Simulation summary

Compound & Space group & Functional & Remark & Result & expt. \\
\hline
TlSrIO6 & P312 & HSE & - & calculated lowest direct bandgap 3.33 eV; bandgap calculated with spin–orbit coupling (SOC) 3.26 eV; calculated spin-orbit-corrected direct band-gap energy 3.32 eV & - \\
La2NiPtO6 (lanthanum nickel platinum oxide) & C2/m & r²SCAN+U & - & calculated lowest direct bandgap 2.29 eV; bandgap calculated with spin–orbit coupling (SOC) 2.19 eV & - \\
AgMg2InSe4 & Cm & HSE & - & calculated lowest direct bandgap 1.16 eV; bandgap calculated with spin–orbit coupling (SOC) 1.16 eV & - \\
PdSnS (palladium tin sulfide) & P213 & HSE & - & calculated lowest direct bandgap 0.70 eV; bandgap calculated with spin–orbit coupling (SOC) 0.32 eV & - \\
SnSe (tin selenide) & R3m & HSE & - & calculated lowest direct bandgap 0.19 eV; bandgap calculated with spin–orbit coupling (SOC) 0.00 eV & SnSe (orthorhombic (GeS-type, Pnma)): smallest direct gap = 1.07 eV (single crystal, 20 K, photoreflectance); SnSe (orthorhombic distorted rock salt): band gap = 0.9 eV (300 K, indirect) \\
RbIF4 & I4/mcm & HSE & - & calculated lowest direct bandgap 4.62 eV & - \\
Sr2(O2)Br3 & C2/m & HSE & - & calculated lowest direct bandgap 3.37 eV & - \\
BaIn2Te4 (barium indium telluride) & Cccm & HSE & - & calculated lowest direct bandgap 1.84 eV; bandgap calculated with spin–orbit coupling (SOC) 1.40 eV; calculated spin-orbit-corrected direct band-gap energy 1.73 eV & - \\
helvine (Be3Mn4Si3O12S) & - & HSE06+D3 & D3 may have made this false & calculated lowest direct bandgap 4.81 eV & - \\
Sr2MgPuO6 & P21/c & r²SCAN+U & - & calculated lowest direct bandgap 1.13 eV & - \\
KLiSc2Te4 (potassium lithium scandium telluride) & Cmcm & HSE & - & calculated lowest direct bandgap 1.61 eV; bandgap calculated with spin–orbit coupling (SOC) 1.01 eV & - \\
K3U2NpO9 & P-3m1 & HSE & - & calculated lowest direct bandgap 3.10 eV & - \\
Cs2Pb2Br5F & Amm2 & HSE & - & calculated lowest direct bandgap 2.76 eV; bandgap calculated with spin–orbit coupling (SOC) 1.68 eV; calculated spin-orbit-corrected direct band-gap energy 1.70 eV & - \\
Y2Hf2O7 pyrochlore & - & HSE & - & calculated lowest direct bandgap 4.80 eV; bandgap calculated with spin–orbit coupling (SOC) 4.72 eV & - \\
Fr2SrP2O7 & C2/c & r²SCAN & - & calculated lowest direct bandgap 5.35 eV; bandgap calculated with spin–orbit coupling (SOC) 5.36 eV; calculated spin-orbit-corrected direct band-gap energy 5.36 eV & - \\
Cd2OTe & I-42d & HSE & - & calculated lowest direct bandgap 0.61 eV; bandgap calculated with spin–orbit coupling (SOC) 0.39 eV; calculated spin-orbit-corrected direct band-gap energy 0.52 eV & - \\
Cs2Ag2VTe4 & C222 & HSE & - & calculated lowest direct bandgap 1.09 eV & - \\
GeSe2 & Ibam & HSE & - & calculated lowest direct bandgap 1.96 eV; bandgap calculated with spin–orbit coupling (SOC) 1.75 eV & GeSe2 (P21/c): band gap = 2.5 eV (crystalline); GeSe2 (amorphous): optical gap = 2.25 eV \\
sarcopside-type Ni3(PO4)2 & P21/c & HSE & - & calculated lowest direct bandgap 5.31 eV & band gap = 4.74 eV (powder, diffuse reflectance) \\
RbNaUBr6 (rubidium sodium uranium bromide) & P-31c & HSE & - & calculated lowest direct bandgap 3.16 eV & - \\
BaMn3Fe3O11 (barium manganese iron oxide) & Cmcm & HSE & - & calculated lowest direct bandgap 2.09 eV & - \\
Rb3MnCl7 (rubidium manganese chloride) & P4/mbm & HSE & - & calculated lowest direct bandgap 1.88 eV & - \\
CuScZrSe4 (copper scandium zirconium selenide) & Imma & HSE & - & calculated lowest direct bandgap 0.42 eV; bandgap calculated with spin–orbit coupling (SOC) 0.31 eV; calculated spin-orbit-corrected direct band-gap energy 0.31 eV & - \\
La2Bi7O14 (lanthanum bismuth oxide) & P1 & HSE & - & calculated lowest direct bandgap 1.34 eV; bandgap calculated with spin–orbit coupling (SOC) 1.17 eV & - \\